- orthorhombic Ni5Al2Ge in Cmmm, spin-orbit: if heavy: r²SCAN ω_log (r2SCAN, with any SOC correction) 18.0 meV, electron–phonon coupling constant times mean square phonon energy (r2SCAN, including any spin–orbit correction) 125 meV², pair-breaking current density in the absence of defects 0.00 MA/cm²
- 1L-In2Se3-oct/1L-molybdenum disulfide: r2SCAN+rVV10 areal binding energy 15.43 meV/Å^2, interlayer distance 3.409 Å, interface dipole Δ 0.082 eV
- monoclinic YNi4 in C2/m: r²SCAN average atomic basin volume of yttrium from Bader analysis 13.9 Å3, average atomic basin volume of nickel from Bader analysis 13.4 Å3
- orthorhombic Mg5WIr6 in Immm: r²SCAN absorptive part of the interband relative permittivity at 3 eV 18, absorptive part of the interband relative permittivity at 5 eV 9.1
- UO3 in P212121: r²SCAN 6d-projected electron count per U site in the occupied bands 1.6, occupied U 6d band centre relative to the VBM -3.33 eV, 5f-projected electron count per U site in the occupied bands 2.5, occupied U 5f band centre relative to the VBM -1.80 eV, 2p-projected electron count per O site in the occupied bands 4.4, occupied O 2p band centre relative to the VBM -2.23 eV
- Na3Mn2PaTe6 in C2/m: r2SCAN+rVV10 separation of the two highest valence bands in the VBM spin channel 0.10 eV
- triclinic La5MgRe3O16 in P-1: r²SCAN largest on-site spin moment (sphere-integrated) 0.84 μ_B
- CuAl4 in I4/m: r²SCAN single-crystal elastic constant C11 179 GPa, single-crystal elastic constant C12 51.1 GPa, single-crystal elastic constant C13 77.7 GPa, single-crystal elastic constant C33 157 GPa, single-crystal elastic constant C44 42.7 GPa, single-crystal elastic constant C66 47.1 GPa
- La5Bi in Cmmm: r²SCAN total spin moment M_spin with spin–orbit coupling (SOC) 0.62 μB per formula unit
- rhombohedral K3Tl5Br8 in R-3m: r2SCAN+rVV10 shifted to the HSE06 gap ordinary refractive index at 589 nm 2.05, n_c(589 nm) 2.06
- fluorite-type gold dialuminide, hafnium replacing gold, 25% Hf substitution: LDA (VWN) (remark: doubtful: the k-mesh, or the interpolation on it, may be too coarse) density of states N(E) averaged over approximately E_F ± 0.4 eV 0.404 states/eV per atom
- tetragonal CaB2C2 in I4/mcm, holes in the valence band: HSE06 + spin-orbit coupling absolute Seebeck coefficient S(T = 300 K) at doping level N = 1e+18 cm⁻³ 560 μV K⁻¹, absolute Seebeck coefficient S(T = 300 K) at doping level N = 1e+19 cm⁻³ 363 μV K⁻¹, absolute Seebeck coefficient S(T = 300 K) at doping level N = 1e+20 cm⁻³ 178 μV K⁻¹, absolute Seebeck coefficient S(T = 300 K) at doping level N = 1e+21 cm⁻³ 64 μV K⁻¹
- Rb2Te5 in C2/m, holes: HSE06 + spin-orbit coupling absolute Seebeck coefficient S(T = 600 K) at doping level N = 1e+18 cm⁻³ 490 μV K⁻¹, absolute Seebeck coefficient S(T = 600 K) at doping level N = 1e+19 cm⁻³ 301 μV K⁻¹, absolute Seebeck coefficient S(T = 600 K) at doping level N = 1e+20 cm⁻³ 157 μV K⁻¹, absolute Seebeck coefficient S(T = 600 K) at doping level N = 1e+21 cm⁻³ 91 μV K⁻¹
- triclinic Ba2Se3S in P1: HSE06 + spin-orbit coupling S (undoped, 900 K) -786 μV K⁻¹
- LiNiCo2F8 in Cmmm: r2SCAN+U saturation magnetization 0.45 T, spin polarization ratio at the Fermi level -100 %
- orthorhombic AgGaTeSe in I2_12_12_1, conduction electrons: r2SCAN + spin-orbit coupling (remark: The undoped crystal's own electrons and holes change the coefficient by 10 μV/K or more up to 10¹⁸ per cm³ at 900 K, and the second set's often at heavier doping and lower temperature too. Those values hang on the gap, and on giving electrons and holes the same relaxation time. r2SCAN usually makes a gap too narrow. HSE06 gives these bands a gap of 1.18 eV) highest power factor normalised by the relaxation time at 300 K 1.1 ×10¹⁰ W/(m K² s), highest power factor normalised by the relaxation time at 600 K 3.1 ×10¹⁰ W/(m K² s), highest power factor normalised by the relaxation time at 900 K 7.2 ×10¹⁰ W/(m K² s)
- VTc(100) (Pm-3m) deposited on silver indium telluride (001) (I-42d): r2SCAN+rVV10 (remark: this method failed a lab check: work of separation) work of separation 2.45 J/m2
- L10 NiFe: LAK (remark: not the ground state; doubtful: it relaxed to a cell whose proportions differ from the given one's by over 8%) density of states N(E) averaged over approximately E_F ± 0.4 eV 0.888 states/eV per atom, largest single-site spin moment (m_max) 3.321 μ_B; vs experiment: NiFe (alloy, Fm-3m): ordered moment 2.6 μB (for Fe, neutron diffuse scattering)
- Sc2Rh5ZnSi2 in P4/mbm: r²SCAN Zn quadrupolar coupling magnitude 2.18 MHz, highest-frequency Zn NQR line 0.654 MHz, EFG tensor eigenvalue V_zz for Si -1.66 ×10²¹ V/m², electric field gradient asymmetry η at the silicon nucleus 0.30
- BaCaGa4O8 in Imm2, neutral Ca vacancy, Ca-rich: r²SCAN change in total magnetic moment 0.0 μ_B
- tetragonal YCrFeSi2 in I-4m2: r²SCAN EFG tensor eigenvalue V_zz for Fe -0.87 ×10²¹ V/m², electric field gradient asymmetry η at the iron nucleus 0.00, EFG tensor eigenvalue V_zz for Si 2.01 ×10²¹ V/m², electric field gradient asymmetry η at the silicon nucleus 0.64
- 4H-carborundum, interstitial oxygen atom next to magnesium replacing silicon: r²SCAN (0/+1) CTL above the VBM 0.08 eV, (−1/0) CTL above the VBM 0.65 eV, (−2/−1) CTL above the VBM 2.01 eV
- triclinic Zr15C10N2O3 in P-1, distant pair: GGA-PBEsol (remark: doubtful) pair interaction energy (negative = attractive) -0.066 eV
- Hf2Ni3AuAl2 in P3m1: r²SCAN Hf 5d PDOS at E_F (states/eV/Hf atom) 0.37, Ni 3d PDOS at E_F (states/eV/Ni atom) 0.17, Au 5d PDOS at E_F (states/eV/Au atom) 0.041, Al 3p PDOS at E_F (states/eV/Al atom) 0.15